{"formula": "monoclinic Al₂Ga₃SbAs₄", "sg": "C2", "xc": "HSE06", "theoretical direct band gap [eV]": 1.72}
{"formula": "tetragonal NiHfSi₂", "sg": "P4/nmm", "xc": "r2SCAN", "dissimilarity of the filled nickel d states to those of palladium [eV]": 0.29}
{"formula": "trigonal Y₂O₂CN₂", "sg": "P-3m1", "xc": "r2SCAN+rVV10", "ρ_calc [g/cc]": 4.30, "energy relative to competing phases [meV/atom]": -65, "cohesive energy [eV per atom]": 6.97}
{"formula": "rhombohedral Sn₂Li₁₇Ge", "sg": "R-3m", "xc": "r2SCAN", "ρ_calc [g/cc]": 1.98, "energy relative to competing phases [meV/atom]": 26, "cohesive energy [eV per atom]": 2.12, "N(E_F) [per eV per atom]": 0.22}
{"formula": "CaTl", "sg": "R-3m", "xc": "PET-OMAD-S (machine-learned potential)", "cell volume per atom [Å^3/atom]": 28, "experiment": "CaTl (Pm-3m): volume 28.47 Å³/atom (diffraction)"}
{"formula": "trigonal GaInTeO₆", "sg": "P312", "xc": "HSE06", "cell volume per atom [Å^3/atom]": 11}
{"formula": "trigonal Na₂S", "sg": "P3m1", "xc": "r2SCAN", "formation energy from the elements [eV per atom]": -1.2, "experiment": "Na2S (cubic, Fm-3m): formation enthalpy -372 kJ/mol (298 K)"}
{"formula": "ZrTe2", "sg": "P-3m1", "case": "sheet, 2 layers", "xc": "PBE+D3(BJ)", "cleaving energy [J m⁻²]": 0.6}